DFT results

Task: estimate the HSE06 result for silicon on the boron site in rhombohedral Sr7Hf(BO3)6 (R-3, #148).
Answer: (1+/1−) CTL above the VBM 4.61 eV and (1+/1−) CTL below the CBM 1.52 eV

Task: estimate the r2SCAN result for tetragonal FeGa (P4/mmm, #123).
Answer: maximum local moment m_max 2.60 Bohr magnetons, magnetic polarization J 0.00 T, magnitude of the spin polarisation P at the Fermi energy 0.00 % and lowest energy among non-FM spin configurations, referenced to FM -158 meV per magnetic atom

Task: estimate the r²SCAN+U result for InCrAsO6 (P42nm).
Answer: theoretical direct band gap 0.40 eV

Task: estimate the r2SCAN result for cubic LiY2Ir (Fm-3m, #225).
Answer: wavelength of the dip in R(λ) 470 nm and dip reflectance 31 %

Task: estimate the r²SCAN+U ΔSCF result for orthorhombic lanthanum scandium oxide.
Answer: Stokes shift of Ce(III) luminescence 0.54 eV

Task: estimate the r²SCAN with HSE06 band edges result for N on O's site in KNd(SO4)2·H2O (P21/c) (site 4e at 0.3 0.54 0.53, in the growth that favours it most).
Answer: defect formation energy ΔHD,q (q = +1, EF = EV) 1.20 eV, defect formation energy ΔHD,q (q = 0, EF = EV) 3.38 eV and defect formation energy ΔHD,q (q = -1, EF = EV) 6.90 eV

Task: estimate the r²SCAN+rVV10 result for μ-Ta6Co7.
Answer: plasma frequency ωp along a 1.77 eV, plasma frequency along the b axis 1.77 eV, c-axis plasma frequency 1.28 eV and maximum plasma frequency over all directions 1.77 eV

Task: estimate the r2SCAN result for LiSrInF6 (P312).
Answer: distance to the convex hull 34 meV per atom, cohesive energy per atom 4.59 eV atom⁻¹ and density 4.11 g/cm3

Q: What does evGW0@r²SCAN give for triclinic C18H10Cl2O2S2 (P-1, #2) (at p = 1.5 GPa)?
A: The theoretical Eg (direct) is 2.924 eV.
Measurements on C18H10Cl2O2S2 (P-1) at ambient pressure find an optical gap of 2.08 eV (295 K, optical spectroscopy).

Task: estimate the PBEsol result for Sr2LaTaO6 (C2/m) (remark: without LO-TO splitting).
Answer: highest-frequency Γ mode without LO–TO splitting 766 cm^-1

Task: estimate the PBEsol result for the (210) surface plane of full-Heusler Co2MnSn.
Answer: surface energy per unit area 2.3 J m⁻²

Q: What does r²SCAN with spin–orbit coupling give for Y6Al2SiS14 (P3)?
A: The valence-band split-off energy is 0.10 eV, the magnitude of the valence-band spin splitting is 8 meV, the spin-splitting parameter α of the valence band is 0.13 eV Å and the spin splitting of the conduction band is 12 meV.

Q: What does r²SCAN+rVV10 give for Hf3Ge2(100) grown on Ba3SnO(110)?
A: The work of separation W_sep is 1.38 J m⁻², the shortest nearest-neighbor distance across the interface is 2.93 Å and the ΔΦ (Hf3Ge2 relative to Ba3SnO) is 1.70 eV.

Q: What does r2SCAN give for cubic Ba4Zn6F19 (I23, #197)?
A: The avg. Bader charge (Ba) is 1.74 e, the avg. Bader charge (Zn) is 1.44 e and the avg. Bader charge (F) is -0.82 e.

Task: estimate the HSE06 result for MgGa2GeN4 (I-42m) (-1.5% uniaxial strain along [001]) (remark: without LO-TO splitting).
Answer: highest-frequency Γ mode without LO–TO splitting 748 cm^-1

Q: What does r2SCAN give for dilute oxygen on the boron site in cubic YB12 (yttrium dodecaboride) (Fm-3m, #225)?
A: The dissolution energy at saturation is 5.78 eV, the volume change ΔV is 1.0 Å³ per solute atom and the E_bind of the solute with its most strongly bound neighboring vacancy is 2.46 eV.

Task: estimate the HSE06 result for rhombohedral Al6C3N2 (R-3m, #166).
Answer: V/N 11 Å^3/atom
As measured, it has a volume of 11.08 Å³/atom (diffraction).

Task: estimate the PBE result for antifluorite disodium selenide.
Answer: V/N 27 Å^3/atom
When Na2Se (Fm-3m) is measured, the volume is 26.31 Å³/atom (diffraction).

Task: estimate the r2SCAN result for AgPtTeO6 (C2/c).
Answer: EFG tensor eigenvalue Vzz for Ag -11.5 ×10²¹ V/m², η of the EFG at Ag 0.28, EFG tensor eigenvalue Vzz for Te 8.36 ×10²¹ V/m² and η of the EFG at Te 0.55

Q: What does sX-LDA give for HgSnS (Pmn21)?
A: The electron effective mass m* is 0.26 m0.

Task: estimate the r2SCAN result for orthorhombic Ba2IrCuAl4 (Amm2, #38).
Answer: 11 component of the elastic stiffness tensor in Voigt notation 110 GPa, 12 component of the elastic stiffness tensor in Voigt notation 37.1 GPa, 13 component of the elastic stiffness tensor in Voigt notation 32.7 GPa, 22 component of the elastic stiffness tensor in Voigt notation 129 GPa, 23 component of the elastic stiffness tensor in Voigt notation 25.8 GPa and 33 component of the elastic stiffness tensor in Voigt notation 79.5 GPa

Task: estimate the r²SCAN+U result for trigonal CrPaZrO6 (P-31c, #163).
Answer: heat of formation -3.2 eV atom⁻¹

Task: estimate the r2SCAN result for tetragonal Eu5Sn3H (I4/mcm, #140).
Answer: EFG tensor eigenvalue Vzz for H 0.04 ×10²¹ V/m²

Q: What does r2SCAN give for the (100) surface of Rb2NiAs2 (Cmcm) (no spin)?
A: The surface energy per unit area is 0.4 J m⁻².

Q: What does r²SCAN+D4 give for monoclinic Na2Ti6O13 (disodium hexatitanate) (C2/m, #12)?
A: The heat of formation is -3.2 eV atom⁻¹.
Measurements on it find a formation enthalpy of -6320 kJ/mol (powder, 298.15 K, hydrofluoric acid solution calorimetry).

Q: What does r²SCAN+rVV10 give for triclinic C6H12O2 (P-1, #2)?
A: The distance to the convex hull is 97 meV per atom, the cohesive energy per atom is 4.35 eV atom⁻¹ and the density is 1.19 g/cm3.

Task: estimate the HSE06 result for monoclinic Rb2LiVI6 (C2/m, #12).
Answer: max. abs. magnetic moment per V atom (within atomic spheres) 1.98 Bohr magnetons

Task: estimate the r2SCAN result for cubic Cu5ZnO8 (F-43m, #216).
Answer: heat of formation -0.8 eV atom⁻¹

Task: estimate the r²SCAN with spin–orbit coupling result for CrNi6Zn (P4/mmm).
Answer: spin-only saturation magnetization μ₀M_s 0.08 T

Q: What does HSE06 give for trigonal KRhO2 (P-3m1, #164)?
A: The lowest optical phonon frequency at Γ (imaginary shown as negative) is 98.51 cm^-1.

Q: What does r²SCAN+U+rVV10 give for rhombohedral Rb2CaMnI6 (R-3, #148)?
A: The density-of-states mass of conduction electrons is 2.5 m0, the effective density of states at the conduction band edge at room temperature is 9.8e+19 per cm³, the energy separation to the next conduction band of the same spin is 0.02 eV, the mh* is 2.7 m0, the m*_DOS,h is 5.8 m0 and the effective density of states in the valence band at room temperature is 3.5e+20 per cm³.

Task: estimate the r²SCAN+U result for orthorhombic NiMn2O4 (nickel manganite) (Imma, #74).
Answer: distance to the convex hull 17 meV per atom and density 5.21 g/cm3